We ran r2SCAN+rVV10 with HSE06 band edges on Fm-3m Rh(110) on Ia-3 Lu2O3(110) (remark: this method failed a lab check: a barrier's change between two metals on one substrate) and found that its n-type SBH is 2.39 eV and its p-type SBH is 3.33 eV.
When Co<sub>2</sub>Ni<sub>8</sub>V [C2/m, No. 12] is calculated with r2SCAN meta-GGA, the elastic shear modulus is 100 GPa, the Young's modulus of elasticity is 261 GPa, the transverse contraction ratio is 0.30, the ρ<sub>calc</sub> is 9.01 g/cm^3, the incompressibility K is 220 GPa and the universal anisotropy index A^U is 1.4.
When As<sub>3</sub>Ba [C2/m, No. 12] (uniaxial strain ε = -1% along [001]) is calculated with r2SCAN meta-GGA, the a-axis length is 10.24 angstrom, the b is 7.854 angstrom, the cell length c is 6.037 angstrom, the ρ<sub>calc</sub> is 5.388 g/cm^3, the mean nearest-neighbour (NN) spacing is 2.660 angstrom and the min. Ba–1NN distance is 3.275 angstrom. In experiments on As3Ba (C2/m), a = 10.162 Å (quoted crystal data, on the paper's own axes).
When Li3Pa2PuTe6 [C2/m] is calculated with r2SCAN+rVV10, the formation energy per atom is -1.1 eV/atom.
We ran r2SCAN+rVV10 on CsInNpBr6 [P312] and found that its net magnetization is 0.0 μB/atom.
We ran r2SCAN meta-GGA on Mg<sub>8</sub>SiSn<sub>2</sub> [C2/m, No. 12] and found that its ε<sub>2</sub>^inter(0.5 eV) is 60, its ε<sub>2</sub>^inter(0.75 eV) is 40, its ε<sub>2</sub>^inter(1 eV) is 31, its ε<sub>2</sub>^inter(1.25 eV) is 29, its ε<sub>2</sub>^inter(1.5 eV) is 21 and its ε<sub>2</sub>^inter(2 eV) is 20.
When F<sub>8</sub>Mn<sub>2</sub>V [I-42m, No. 121] is calculated with r2SCAN+U, the principal EFG component V<sub>zz</sub> at the Mn site is -1.11 ×10²¹ V/m², the quadrupole asymmetry parameter for manganese is 0.93, the modulus of the manganese nuclear quadrupole coupling e²Qq/h is 8.87 MHz, the highest nuclear quadrupole resonance frequency of manganese is 2.37 MHz, the principal EFG component V<sub>zz</sub> at the V site is 16.5 ×10²¹ V/m² and the quadrupole asymmetry parameter for vanadium is 0.00.
When Ta4WRu3 [P4/mmm] is calculated with DFT (PBEsol), the density of electronic states g(E) within roughly 0.4 eV on either side of the Fermi level is 0.870 states/eV per atom, the G<sub>VRH</sub> is 68.78 GPa, the E<sub>Hill</sub> is 190.2 GPa, the second-order elastic constant C<sub>11</sub> is 327.0 GPa, the second-order elastic constant C<sub>12</sub> is 286.2 GPa and the second-order elastic constant C<sub>13</sub> is 199.0 GPa.
When C<sub>20</sub>H<sub>14</sub>ClN [P-1, No. 2] is calculated with r2SCAN+rVV10, the modulus of the chlorine nuclear quadrupole coupling e²Qq/h is 67.3 MHz and the highest nuclear quadrupole resonance frequency of chlorine is 33.7 MHz.
We ran r2SCAN meta-GGA on ScCuAg2 [I-4m2] and found that its real part of the dielectric function at 633 nm is -2.9 and its imaginary part of the dielectric constant at a wavelength of 633 nm is 11.
We ran r2SCAN meta-GGA on bismuth tantalate [Pnna, No. 52] and found that its formation energy per atom is -2.4 eV/atom.
When Li2TlMnCl8 [P-1] is calculated with r2SCAN+U, the principal EFG component V<sub>zz</sub> at the Li site is 0.043 ×10²¹ V/m², the quadrupole asymmetry parameter for lithium is 0.69, the modulus of the lithium nuclear quadrupole coupling e²Qq/h is 0.042 MHz, the highest nuclear quadrupole resonance frequency of lithium is 0.022 MHz, the principal EFG component V<sub>zz</sub> at the Tl site is 22.2 ×10²¹ V/m² and the quadrupole asymmetry parameter for thallium is 0.76.
We ran HSE06 hybrid DFT on Cr<sub>2</sub>O<sub>14</sub>P<sub>4</sub>Sr [P-1, No. 2] and found that its magnitude of the largest Cr magnetic moment within atomic spheres is 2.44 μB.
We ran r2SCAN meta-GGA on Al<sub>4</sub>AuPd [P4/mmm, No. 123] and found that its ρλ product along the least favorable axis is 10.9 ×10⁻¹⁶ Ω m².
When CrW [Imma, No. 74] is calculated with r2SCAN meta-GGA, the real part of the dielectric function at 633 nm is 4.8 and the imaginary part of the dielectric constant at a wavelength of 633 nm is 32.
When an isolated sheet of Ga<sub>2</sub>SeTe [Pnma, No. 62] (2 layers thick) is calculated with rVV10, the energy of cleavage is 0.3 J m⁻².
When AlBiO<sub>3</sub> [Cm, No. 8] is calculated with HSE06 hybrid DFT, the computed smallest direct gap is 3.854 eV.
We ran HSE06+SOC on electrons in the conduction band of NiAs-type magnesium selenide and found that its largest ratio of power factor to scattering time at 300 K with a thermopower of at least 100 μV/K in magnitude is 6.6 ×10¹⁰ W/(m K² s) and its largest ratio of power factor to scattering time at 600 K with a thermopower of at least 100 μV/K in magnitude is 45 ×10¹⁰ W/(m K² s).
When Fe<sub>3</sub>GeRh<sub>4</sub> [P4/mmm, No. 123] is calculated with r2SCAN meta-GGA, the CIE L* is 83, the CIE 1976 a* coordinate is 0.00, the colour coordinate b* is -1 and the CIELAB chroma is 1.
When Ga<sub>2</sub>Ir<sub>4</sub>MgZn [P4/mmm, No. 123] is calculated with r2SCAN meta-GGA, the DOS(E<sub>F</sub>) is 0.22 per eV per atom.
We ran MS2 on rock salt sodium fluoride and found that its volume per atom is 12 Å³/atom. Measurements on it find a volume of 12.49 Å³/atom (341 K, diffraction).
When Bi2SnSe4 [R-3m] is calculated with r2SCAN+rVV10, the highest lattice vibrational frequency is 179 cm-1, the phonon band centre is 99 cm-1, the first-moment Debye temperature is 190 K, the max. phononic bandgap width is 0 cm-1, the zero-point vibrational energy is 18.4 meV per atom and the mass-specific isochoric heat capacity at 298 K is 0.200 kJ/(kg K).
When OsSbSe [P2<sub>1</sub>/c, No. 14] is calculated with r2SCAN meta-GGA, the effective electron mass at 18° to the a* axis is 1.1 m0, the effective electron mass at 18° to the c direction is 2.0 m0 and the electron m* (∥ b) is 3.4 m0.
We ran DFT (PBEsol) on BaSrCoNiO6 [F-43m] and found that its minimum optical phonon frequency ω<sub>min</sub> at the Γ point (imaginary modes negative) is -72.09 cm-1.
We ran r2SCAN meta-GGA on CaCu2GaS4 [I-42m] and found that its average Bader volume of Ca is 13.6 Å³, its average Bader volume of Cu is 14.0 Å³, its average Bader volume of Ga is 11.3 Å³ and its average Bader volume of S is 24.4 Å³.
We ran DFT-LDA on nickel germanide [P2<sub>1</sub>3, No. 198] (cell parameters taken from NiSi) and found that its density of electronic states g(E) within roughly 0.2 eV on either side of the Fermi level is 0.329 states/eV per atom.
When AlInS<sub>2</sub> [C2/m, No. 12] is calculated with r2SCAN+rVV10 (remark: without LO-TO splitting), the highest optical phonon frequency at Γ is 510 cm-1.
We ran r2SCAN meta-GGA on Mg<sub>2</sub>STe [P3m1, No. 156] and found that its r2SCAN band gap before spin-orbit correction is 2.16 eV.
We ran r2SCAN meta-GGA on Y6Si5 [Ibam] and found that its intraband plasma frequency is 1.65 eV, its root-mean-square Fermi velocity is 2.24 ×10⁵ m/s, its electrical resistivity times electron MFP is 46.6 ×10⁻¹⁶ Ω m², its ħω_p,min is 1.34 eV, its largest intraband plasma frequency is 1.85 eV and its resistivity × MFP along the best axis is 42.5 ×10⁻¹⁶ Ω m².
When ScTaRu [I4/mmm] is calculated with r2SCAN meta-GGA, the DOS(E<sub>F</sub>) is 0.67 per eV per atom.
We ran r2SCAN meta-GGA on Ni<sub>4</sub>P<sub>4</sub>Zr<sub>5</sub> [I4/m, No. 87] and found that its volume per atom is 15 Å³/atom.
We ran r2SCAN meta-GGA on Ga<sub>2</sub>S<sub>2</sub>Se<sub>2</sub>Zn [C2, No. 5] and found that its nearest-neighbour bond length d(Ga–S) is 2.30 angstrom, its nearest-neighbour bond length d(Zn–S) is 2.35 angstrom and its nearest-neighbour bond length d(Ga–Se) is 2.40 angstrom.